Computed values

| Crystal | Symmetry | Method | Result | experiment |
|---|---|---|---|---|
| Al9 Ir3 Sc2 | C2/c, monoclinic | r²SCAN, quasi-harmonic to first order, at constant pressure, with the electrons' part, if any | r2SCAN isobaric heat capacity at 300 K 314 J/(mol K) | - |
| Mg3Pd7P2 | Cmmm | r²SCAN | formation energy relative to the convex hull 73 meV per atom; E_coh 3.98 eV per atom; N(E_F) 0.35 per eV per atom; unenhanced Sommerfeld coefficient γ 10.0 mJ/(mol K²); theoretical density 7.47 g/cm³ | - |
| K3TlMn2Br9 | P-3m1 | r²SCAN+U+rVV10 | formation energy relative to the convex hull 87 meV per atom; N(E_F) 0.12 per eV per atom; unenhanced Sommerfeld coefficient γ 4.1 mJ/(mol K²); theoretical density 3.93 g/cm³; DFT+SOC formation energy -1.361 eV per atom | - |
| Al1 Co2 Si2 | P-3m1, trigonal | r²SCAN | S_vib at 50 K 2.5 J/(mol K); S_vib at 100 K 18.5 J/(mol K); S_vib at 200 K 64.0 J/(mol K); S_vib at 298 K 103.0 J/(mol K); S_vib at 600 K 183.0 J/(mol K); S_vib at 1000 K 245.0 J/(mol K) | - |
| C15 TaCo2 | Fd-3m | r²SCAN | heat capacity C_v at 50 K 18.0 J/(mol K); heat capacity C_v at 100 K 42.6 J/(mol K); heat capacity C_v at 200 K 63.0 J/(mol K); heat capacity C_v at 298 K 69.0 J/(mol K); heat capacity C_v at 600 K 73.2 J/(mol K); heat capacity C_v at 1000 K 74.4 J/(mol K) | - |
| Ga2 La1 Mg1 Ni2 | C2/m, monoclinic | PBEsol+DMFT | Sommerfeld coefficient γ 9.264 mJ/(mol K²) | - |
| O3 Sr1 Tc1 | Pnma, orthorhombic | r²SCAN | S_vib at 50 K 6.5 J/(mol K); S_vib at 100 K 27.5 J/(mol K); S_vib at 200 K 72.0 J/(mol K); S_vib at 298 K 108.5 J/(mol K); S_vib at 600 K 185.0 J/(mol K); S_vib at 1000 K 246.0 J/(mol K) | - |
| AlB2-type ZrB2 | P6/mmm | PET-OMAD-S (machine-learned potential) | average linear CTE at 300 K 5.997 ppm/°C; heat-capacity-weighted average of the mode Grüneisen parameters at 300 K 1.447; molar heat capacity at constant pressure and 300 K 50.22 J/(mol K); third-law entropy at 298.15 K 38.22 J/(mol K) | linear thermal expansion coefficient 6.83 10⁻⁶/K (C32), heat capacity 48.24 J/(mol K) (298.15 K, adiabatic calorimetry), standard entropy 35.9 J/(mol K) (298 K) |
| Mn1 Mo1 Ta4 | P4/mmm, tetragonal | r²SCAN | formation energy relative to the convex hull 23 meV per atom; E_coh 6.88 eV per atom; N(E_F) 0.56 per eV per atom; unenhanced Sommerfeld coefficient γ 7.98 mJ/(mol K²); theoretical density 14.85 g/cm³; DFT+SOC formation energy -0.114 eV per atom | - |
| Au1 Ba2 In4 Pd3 | P-4m2, tetragonal | r²SCAN | formation energy relative to the convex hull 22 meV per atom; E_coh 3.61 eV per atom; N(E_F) 0.53 per eV per atom; unenhanced Sommerfeld coefficient γ 12.6 mJ/(mol K²); theoretical density 8.25 g/cm³; DFT+SOC formation energy -0.668 eV per atom | - |
| Ga1 Gd1 Zn1 | P6_3/mmc, hexagonal | r²SCAN | formation energy relative to the convex hull 19 meV per atom; E_coh 3.39 eV per atom; N(E_F) 0.52 per eV per atom; unenhanced Sommerfeld coefficient γ 3.63 mJ/(mol K²); theoretical density 7.92 g/cm³ | - |
| ordered AlP0.6As0.4 | I-4m2, tetragonal | r²SCAN | lowest optical-branch frequency at the BZ center (negative for an imaginary mode) 82.05 cm-1; average linear CTE at 300 K 3.299 ppm/°C; heat-capacity-weighted average of the mode Grüneisen parameters at 300 K 0.515; molar heat capacity at constant pressure and 300 K 42.18 J/(mol K); third-law entropy at 298.15 K 46.74 J/(mol K) | - |